[DD-RSH-CAM] alpha-Ga4GeO8, Ge_{i} (remark: further charges may be stable): (+4/+2) defect level above the top of the valence band = 3.46 eV, (+4/+2) defect level below the bottom of the conduction band = 2.49 eV, (+2/0) defect level above the top of the valence band = 4.93 eV, (+2/0) defect level below the bottom of the conduction band = 1.02 eV
[r2SCAN] AuInSn2 (Cmcm), 119Sn Mössbauer spectrum: Sn isomer shift δ (vs. CaSnO3 or SnO2) = 2.58 mm/s, ΔEQ(Sn) = -0.36 mm/s, zz component of the Sn electric-field-gradient tensor in its principal axis system = 4.24 ×10²¹ V/m², asymmetry parameter η of the Sn EFG tensor = 0.33
[r2SCAN+rVV10 with HSE06 band edges] cubic Co2FeSi(110) on top of tetragonal HgCdTe2(100) [zincblende (110)] (remark: this method failed a lab check: a barrier's change between two metals on one substrate): n-type SBH = -0.22 eV, p-type SBH = 0.65 eV
[r2SCAN+rVV10] Y2MgSe4 (Fd-3m), at 300 K: median heat-carrier MFP = 92 nm, median group velocity of heat-carrying phonons = 2.1 km s⁻¹, κ-weighted median phonon relaxation time = 37 ps
[r2SCAN with HSE06 band edges] CaO11P4 (Cmce, orthorhombic), F_{O}, 8f (0, 0.13, 0.4), growth conditions giving the lowest defect formation energy: formation energy at the VBM for charge state +1 = -2.70 eV, formation energy at the VBM for charge state 0 = 1.94 eV, formation energy at the VBM for charge state -1 = 5.78 eV
[PBEsol] AgAlSe4Si (I-4, tetragonal), uniaxially strained by +2% along [001]: volume per atom = 23.8 Å³/atom
[HSE06] HfO2 (hafnium(IV) oxide) (Pca21, orthorhombic), Ta_{Hf} (remark: some electrons of Ta_Hf(-4) may be the host's own; some electrons of Ta_Hf(-5) may be the host's own; Ta_Hf(-5) may not be converged): (−4/−5) defect level above the top of the valence band = 5.72 eV, (−4/−5) defect level below the bottom of the conduction band = 0.37 eV
[r2SCAN] BaAgIn2Ge (I4mm): free-carrier plasma frequency = 3.66 eV, RMS Fermi velocity = 7.72 ×10⁵ m/s, resistivity–mean free path product (ρλ) = 31.3 ×10⁻¹⁶ Ω m², plasma frequency along the direction where it is lowest = 1.72 eV, maximum plasma energy ħω_p = 4.32 eV, figure of merit ρλ along the optimal transport axis = 22.9 ×10⁻¹⁶ Ω m²
[HISS] CsPrS2 (R-3m), at 1 GPa: maximum local spin moment = 2.026 Bohr magnetons
[r2SCAN+U] Li6CoFe(CO3)2(PO4)2 (Pm): n-type DOS effective mass = 20 m0, conduction band effective density of states Nc at room temperature = 2.3e+21 cm^-3, E(next same-spin CB) − E(lowest CB) = 0.93 eV, hole eff. mass = 8.9 m0, valence-band density-of-states effective mass = 9.3 m0, valence-band effective DOS at room temperature = 7.1e+20 cm^-3
[the learned potential PET-OMATPES, at its own relaxed structure and not DFT's] MgNiAs (P63mc): MLIP-relaxed volume = 15.03 Å³/atom, MLIP formation energy (MLIP-relaxed structures) = -0.438 eV per atom, MLIP energy above competing phases (MLIP-relaxed structures) = 89 meV per atom
[r2SCAN] Au2Ca2Hg3 (Cmmm, orthorhombic): absorptive part of the interband relative permittivity at 3 eV = 6.0, absorptive part of the interband relative permittivity at 5 eV = 4.4
[r2SCAN] AlN (F-43m), at 8 GPa: volume per atom = 10.1 Å³/atom; vs observed: AlN (P63mc) at ambient pressure: volume = 10.43 Å³/atom (diffraction)
[PBEsol] AgCu3Ni2 (P6/mmm, hexagonal): lowest zone-centre optic mode frequency (negative when imaginary) = -92.92 cm^-1
[HISS] MoNbSe3Te (Pmn21, orthorhombic): calculated VBM–CBM gap = 0.00 eV
[r2SCAN+rVV10] NdTe2Tl (R-3m, rhombohedral) (remark: 4f levels left out): E_hull = 0.0 meV per atom, D_calc = 6.99 g/cm3, spin-orbit-corrected formation energy per atom = -1.217 eV per atom; vs observed: density = 6.9 g/cm³ (α-NaFeO2 type, X-ray density)
[r2SCAN+rVV10] cubic ScPtSb(110) on hexagonal BN(0001): ideal work of separation = 0.36 J m-2, shortest nearest-neighbour distance across the interface = 3.51 Å, interfacial dipole shift = 0.54 eV
[evGW0@r2SCAN] Al2SeTe (P63mc, hexagonal): calculated VBM–CBM gap = 2.12 eV
[r2SCAN] Pt2Ag5Au5 (C2/m): enthalpy of formation = -0.05 eV per atom
[MACE-MPA-0 (machine-learned potential)] Au2PdZn3Zr3 (P-62m, hexagonal), (10-10) face, 19.3 Å thin film: surface energy γ = 1.61 J m-2
[r2SCAN] Ba2Au3Ga4Al (P-4m2): unscreened Drude plasma energy = 4.49 eV, lowest principal unscreened plasma frequency = 3.28 eV, energy of the lowest plasmon mode = 11.66 eV, −ε1/ε2 at 633 nm = 0.31, opaque-surface solar absorptance α_sol = 38 %, luminous transmittance T_lum for a 10 nm thin film = 28 %
[r2SCAN+rVV10] As2Cs2V (Ibam, orthorhombic): E_hull = 0.0 meV per atom, E_coh per atom = 3.20 eV per atom, D_calc = 4.40 g/cm3
[HSE06] Ag2BaHg2O4 (P4/nbm, tetragonal): ε∞ = 4.93, RI = 2.22, n_max − n_min = 0.137, sub-bandgap reflectance = 0.144, electronic polarizability volume = 22.3 Å³ per formula unit
[LDA] Cr2FeGaN (P4/mmm), -1.2% biaxial strain in the (001) plane: calculated VBM–CBM gap = 0.00 eV
[r2SCAN] Fe2Hf3Si3 (Cmcm, orthorhombic), (021) face, HfFe-terminated, with Si beneath: surface energy γ = 2.25 J m-2
[r2SCAN] Mn9Nb2Sc (C2/m, monoclinic): enthalpy of formation = 0.00 eV per atom
[r2SCAN] AsB4P2Sb (P3m1, trigonal): onset of the high-absorption region (α ≥ 10/μm) = 3.347 eV, R(589 nm) = 28.55 %, optical constant n at 589 nm = 3.294, imaginary part of the refractive index at 589 nm = 0.054, optical constant n at 193 nm = 2.546, imaginary part of the refractive index at 193 nm = 3.686
[r2SCAN+rVV10 with HSE06 band edges] Sb8Se3S9 (P-1), Se on Sb's site, site 2i at 0.36 0.17 0.47, in the growth that favours it most: E_form (EF at midgap) = 0.47 eV
[r2SCAN] Al5MgPt6 (C2/m, monoclinic): D(EF) with spin-orbit interaction = 0.27 per eV per atom, E_coh with spin-orbit coupling = 5.18 eV per atom
[r2SCAN] Ag2In9Sr3 (Immm, orthorhombic): hyperbolic spectral bandwidth Δ(ħω) = 0.00 eV, ⟨ε2^inter⟩ (800–2500 nm) = 44
[SOGGA] Pt4Rh (R-3m, rhombohedral), (10-11) face, 9.5 Å thin film: density of states within about 0.2 eV of the Fermi energy = 1.872 states/eV per atom
[OFR2] SiTe2 (silicon ditelluride) (Pa-3, cubic): volume per atom = 25.5 Å³/atom